Calculated properties

Within GGA-PBE, Os2Lu in Fd-3m, No. 227 is found to have a mean atomic volume of 17.6 Å^3/atom. Within PET-MAD-S 1.6 (machine-learned potential), AlIr2W in P4/mmm, No. 123 is found to have a lowest Γ-point phonon frequency excluding acoustic modes (imaginary reported as negative) of 99.15 1/cm. FeLaLi3N3 in R-3, No. 148 was studied in r2SCAN+rVV10, where its ρ_calc equals 4.61 g/cm3, its energy above the convex hull of competing phases equals 65 meV atom⁻¹ and its atomisation energy per atom equals 4.32 eV atom⁻¹. Within HSE, GeO2 in Cmc21, No. 36 is found to have a calculated direct band gap of 5.82 eV. In the lab, GeO2 (rutile, P42/mnm) shows a band gap of 4.6 eV. diamond cubic Si in Fd-3m was studied in HSE, where its calculated band-gap energy equals 1.17 eV. In experiments on it, the band gap is 1.12 eV (cubic, 298 K). A sheet of WMo3Se2Te6 in Pm (2 layers) was studied in PBE+D3(BJ), where its electronic density of states near the Fermi level (within about 0.2 eV) equals 0.293 states/eV per atom. AlIn4B3Sb4As4 in Imm2, No. 44 was studied in GGA-PBEsol (remark: doubtful: it includes the strain energy of another functional's geometry), where its E_form equals 0.23 eV atom⁻¹. Within r2SCAN+rVV10, BiHF6 in P21, No. 4 is found to have a ν_NQR of the highest-frequency ²⁰⁹Bi line of 114.4 MHz. Within HSE, BiRbF6 in R-3, No. 148 is found to have an E_form of -2.26 eV atom⁻¹. Co2ZnO3 in Cc, No. 9 was studied in r²SCAN, where its E_form equals -1.27 eV atom⁻¹. Within GGA-PBEsol, ZnMgO2 in R3m, No. 160 (+1.5% biaxial strain parallel to (0001)) is found to have a G_Hill of 43.60 GPa, an isotropic Young's modulus in the Voigt–Reuss–Hill (VRH) scheme of 116.9 GPa, a C11 of 204.8 GPa, a C12 of 93.53 GPa and a C13 of 75.17 GPa. TcKO3 in Pm-3m, No. 221 was studied in r²SCAN, where its E_form equals -1.80 eV atom⁻¹. Within rev-vdW-DF2, B_Si (next to 1 C) in CSi3 in P3m1, No. 156 (1 out of 27) is found to have an electronic density of states near the Fermi level (within about 0.4 eV) of 0.150 states/eV per atom. Ag3PS4 in Pmn21, No. 31 was studied in r²SCAN, where its mean atomic volume equals 21.5 Å^3/atom. As measured, it has a volume of 21.32 Å³/atom (diffraction). Within GGA-PBE, In2CaAs2 in P63/mmc, No. 194 is found to have a mean atomic volume of 27.6 Å^3/atom. Al2Sr3As4 in C2/c, No. 15 was studied in HSE, where its calculated band-gap energy equals 1.78 eV. Mn3PtH in P-4m2 was studied in r2SCAN, from the Fermi surface, where its mean plasma energy ħω_p equals 3.47 eV. MnFeSiN3 in C2 was studied in r²SCAN, where its ρ_calc equals 4.68 g/cm3 and its atomisation energy per atom equals 5.21 eV atom⁻¹. AlTa in P4/mmm, No. 123 was studied in r²SCAN, where its electronic density of states near the Fermi level (within about 0.2 eV) equals 0.371 states/eV per atom, its average band velocity magnitude at E_F equals 6.412 10⁵ m/s, its ħω_p (directional average) equals 5.668 eV, its in-plane Drude plasma frequency equals 5.029 eV, its c-axis Drude plasma frequency equals 6.766 eV and its directionally averaged resistivity–mean free path product equals 11.93 10⁻¹⁶ Ω m². Within r2SCAN, of the electrons alone, at long wavelengths, Na3Sm2B3O9 in Amm2, No. 38 is found to have a refr. index of 1.733 and an optical anisotropy Δn of 0.032. In2MgLi in I4/mmm, No. 139 was studied in GGA-PBEsol, where its ρ_calc equals 5.15 g/cm3 and its D(E_F) equals 0.33 per eV per atom. Within GGA-PBEsol, zinc-blende InP in F-43m (-1% biaxial strain in the (001) plane) is found to have a polycrystalline longitudinal sound velocity of 4.828 km/s, a shear sound speed (polycrystalline) of 2.580 km/s and a Debye temperature derived from elastic moduli of 292.6 K. As measured, unstrained InP (F-43m) has a longitudinal speed of sound of 5.16 km/s, a transverse speed of sound of 3.1 km/s and a Debye temperature of 425 K (quoted as acoustic-phonon Debye temperature, approximate). NbSr2O3N in Aem2, No. 39 was studied in r2SCANh, where its calculated band-gap energy equals 2.33 eV. HgZn2Se2Te in P3m1 was studied in GGA-PBEsol, where its E_form equals -0.41 eV atom⁻¹.